DFT results

r2SCAN with hybrid band edges gives a-Nb0.7Si0.3O2.35 deposited on InAlAs2 (remark: a learned potential made the glass; this method failed its lab check) a conduction band step from InAlAs2 to Nb0.7Si0.3O2.35 of 0.411 eV and a valence band step from Nb0.7Si0.3O2.35 to InAlAs2 of 3.941 eV.
GGA-PBEsol predicts that Ir3Cu2Zn3 in Immm (on the lattice of Ni3Cu2Zn3) has a near-Fermi-level density of states (DOS, window half-width ≈ 0.2 eV) of 0.690 states/eV per atom.
r²SCAN predicts that KRuO3 in #148 ((0001)-plane biaxial strain: +3%) has a ⟨σ∥⟩ (tension positive) of 8.165 GPa.
r²SCAN predicts that Zr2TiSnO8 in P2 has a Kurtz–Perry effective second-harmonic generation coefficient dKP of 2.26 pm/V, a d_max for E(2ω) ∥ E(ω) of 3.64 pm/V and a Miller's rule coefficient Δ of 0.037 pm/V.
r2SCAN with HSE06 band edges gives interstitial Zn in Mg3ZnO4 in Cm (in the growth that favours it most) (remark: further charges may be stable) a defect formation energy ΔHD,q (q = +2, EF = EV) of -2.14 eV, a defect formation energy ΔHD,q (q = +1, EF = EV) of 1.73 eV and a defect formation energy ΔHD,q (q = 0, EF = EV) of 6.05 eV.
HSE06+SOC gives holes in Ba2GaGeN in #11 a Seebeck coefficient S at T = 600 K and doping concentration 1e+18 cm⁻³ of 236 μV K⁻¹, a Seebeck coefficient S at T = 600 K and doping concentration 1e+19 cm⁻³ of 341 μV K⁻¹, a Seebeck coefficient S at T = 600 K and doping concentration 1e+20 cm⁻³ of 167 μV K⁻¹ and a Seebeck coefficient S at T = 600 K and doping concentration 1e+21 cm⁻³ of 52 μV K⁻¹.
r²SCAN predicts that W3Pb in Pmmn has a calculated density of 16.02 g/cm³, a formation energy with respect to competing phases of 50 meV atom⁻¹, a cohesive energy of 6.63 eV atom⁻¹ and a total density of states (TDOS) at EF of 0.42 per eV per atom.
r²SCAN predicts that YSc4Zr in #38 has a free-carrier plasma frequency of 2.18 eV, an rms band velocity at the Fermi level of 2.05 ×10⁵ m/s, a resistivity–mean free path product (ρλ) of 22.1 ×10⁻¹⁶ Ω m², a minimum unscreened plasma frequency of 1.27 eV, a highest plasma frequency ωp in any direction of 2.52 eV and an electrical resistivity times electron mean free path (ρ·λ) for transport along the best axis of 17.0 ×10⁻¹⁶ Ω m².
r2SCAN+U predicts that Ra2CrUO6 in Fm-3m has an electron effective mass m* of 2.30 m_e.
r²SCAN gives Hf2TiN2 in #62 an average QTAIM charge of Hf of 1.50 e, an average QTAIM charge of Ti of 0.96 e and an average QTAIM charge of N of -1.98 e.
HSE06+D3 predicts that 2H-tin(IV) sulfide in #164 has an E_f of -0.52 eV atom⁻¹. In experiments on it, the formation enthalpy is -36.7 kcal/mol (berndtite).
r²SCAN gives NbNi4P16 in #15 a single-crystal elastic constant C46 of -3.3 GPa.
GGA-PBEsol gives YCoF6 in #148 a magnetic moment per atom of 0.50 Bohr magnetons per atom.
r²SCAN predicts that BaAg2 in #191 has an average volume per atom of 29.7 Å3/atom. As measured, BaAg2 (Imma) has a volume of 28.16 Å³/atom (diffraction).
r2SCAN+rVV10 predicts that Sb2Te3 in Fdd2 has a calculated density of 6.22 g/cm³. Measurements on Sb2Te3 (rhombohedral, R-3m) find a density of 6.5 g/cm³.
r²SCAN gives Y2ScAg in #44 a magnetic moment per atom of 0.00 Bohr magnetons per atom.
r²SCAN gives CaIr2SiGe in #107 ((100)-plane biaxial strain: -1%) a c of 10.07 angstrom, a calculated density of 10.24 g/cm³, an average nearest-neighbor distance ⟨dNN⟩ of 2.536 angstrom, a minimum first-shell distance around Si of 2.351 angstrom, a maximum first-shell Si–neighbour separation r_max of 2.513 angstrom and a strain along the (100) plane normal of 0.644 %.
WC gives Mn2CoIn in F-43m (remark: doubtful) an average volume per atom of 13.3 Å3/atom.
r2SCAN+rVV10 predicts that Ta4MoOSe9 in #160 has an E_f of -1.00 eV atom⁻¹.
HISS gives rhombohedral KNbO3 in R3m an average volume per atom of 12.7 Å3/atom. As measured, KNbO3 (P4mm) has a volume of 12.98 Å³/atom (diffraction).
GGA-PBEsol gives YFe2Ga2C in #123 an elastic tensor component C33 of 253.6 GPa, an elastic tensor component C44 of 106.6 GPa, a Poisson's ratio from the Hill-averaged bulk and shear moduli of 0.223, a longitudinal acoustic velocity (polycrystalline average) of 6.633 km/s, a polycrystalline transverse sound velocity of 3.962 km/s and a θD from the mean sound velocity of 552.5 K.
r2SCAN+U and HSE06 predicts that HfTaMoO6 in #163 has a maximum polar-mode LO frequency ωLO of 712 cm-1.
r2SCAN+rVV10 predicts that Tl2Bi2US6 in #12 has an electric field gradient Vzz at Tl of -6.86 ×10²¹ V/m², a Tl-site field-gradient asymmetry parameter of 0.12, an electric field gradient Vzz at Bi of -3.85 ×10²¹ V/m², a Bi-site field-gradient asymmetry parameter of 0.43, a modulus of the bismuth nuclear quadrupole coupling e²Qq/h of 39.3 MHz and a highest nuclear quadrupole resonance frequency of bismuth of 6.46 MHz.
r²SCAN gives Tb3Mn2C6 in #176 a Tb 5d PDOS at EF (states/eV/Tb atom) of 0.20, a Mn 3d PDOS at EF (states/eV/Mn atom) of 0.37 and a C 2p PDOS at EF (states/eV/C atom) of 0.096.
r2SCAN+rVV10 with HSE06 band edges gives a substitutional Sr impurity at the K site (SrK) in K2AuP in #63 a (0/+) level relative to the valence band maximum of 1.46 eV and a (0/+) level's depth below the conduction band minimum of 0.03 eV.
r²SCAN gives the (100) surface of Cs2Sn2O3 in Pnma a specific surface energy of 0.10 J/m^2.
r²SCAN gives Ta3Ga in #82 a mean Ta Bader volume of 17.4 Å^3 and a mean Ga Bader volume of 17.3 Å^3.
GGA-PBEsol predicts that V3Ag in #221 (at 2.5 GPa) has a near-Fermi-level density of states (DOS, window half-width ≈ 0.2 eV) of 1.618 states/eV per atom and a ⟨vF⟩ of 2.461 10⁵ m/s.
GGA-PBEsol gives BeZnSe2 in #122 a one-third of the trace of the high-frequency dielectric tensor of 6.725, a zero-frequency electronic refractive index (directional average) of 2.593 and a double refraction (ne − no) of -0.037.
r2SCAN+U gives Ag2NiRhF8 in #10 an electric field gradient Vzz at Ag of -5.65 ×10²¹ V/m², an Ag-site field-gradient asymmetry parameter of 0.98, an electric field gradient Vzz at Ni of -6.50 ×10²¹ V/m², a Ni-site field-gradient asymmetry parameter of 0.06, a modulus of the nickel nuclear quadrupole coupling e²Qq/h of 25.5 MHz and a highest nuclear quadrupole resonance frequency of nickel of 12.7 MHz.
r²SCAN predicts that calcium titanium oxide in #148 has a distance between the nearest titanium and oxygen atoms of 1.88 angstrom and a distance between the nearest calcium and oxygen atoms of 2.28 angstrom.
r²SCAN gives ZrTiMn11 in #8 a volume scaling exponent of the magnetic moment of 0.93 and a bulk modulus B of 72.6 GPa.